2H-MoSe2: theory against experiment

### Bulk modulus
| source | value | notes |
|---|---|---|
| measured | 45.7 GPa | 2H, high-pressure X-ray diffraction |
| rev-vdW-DF2 | 48.8 GPa | calculated |
| revTPSS | 32.8 GPa | calculated |
| vdW-DF2 | 37.7 GPa | calculated |
| HSE06+D3 | 68.8 GPa | calculated |
| HSEsol | 40.1 GPa | calculated |
| DFT (PBE) | 20.9 GPa | calculated |
| DFT (PBEsol) | 40.3 GPa | calculated |
| DFT-LDA | 53.6 GPa | calculated |
| r2SCAN meta-GGA | 35.4 GPa | calculated |
| r²SCAN0 | 37.1 GPa | calculated |
| vdW-DF3-opt2, Reuss's bound, as under hydrostatic pressure | 41.3 GPa | calculated |
| PBE+U | 20.8 GPa | calculated |
| r²SCAN, Reuss's bound, as under hydrostatic pressure | 18.5 GPa | calculated |
| PBE0 | 26 GPa | calculated |

### C11
| source | value | notes |
|---|---|---|
| measured | 191 GPa | single crystal, micro-Brillouin light scattering |
| revTPSS | 179 GPa | calculated |
| PBE+D3 | 186 GPa | calculated |
| DFT-LDA | 196 GPa | calculated |
| optB88-vdW | 168 GPa | calculated |
| r2SCAN meta-GGA | 172 GPa | calculated |
| r²SCANh | 181 GPa | calculated |
| vdW-DF3-opt2 | 180 GPa | calculated |
| PBE0 | 175 GPa | calculated |
| BEEF-vdW | 152 GPa | calculated |
| DFT (PBEsol) | 182 GPa | calculated |
| vdW-DF2 | 134 GPa | calculated |
| DFT (PBE) | 144 GPa | calculated |
| OFR2 | 177 GPa | calculated |
| revPBE+D3 | 197 GPa | calculated |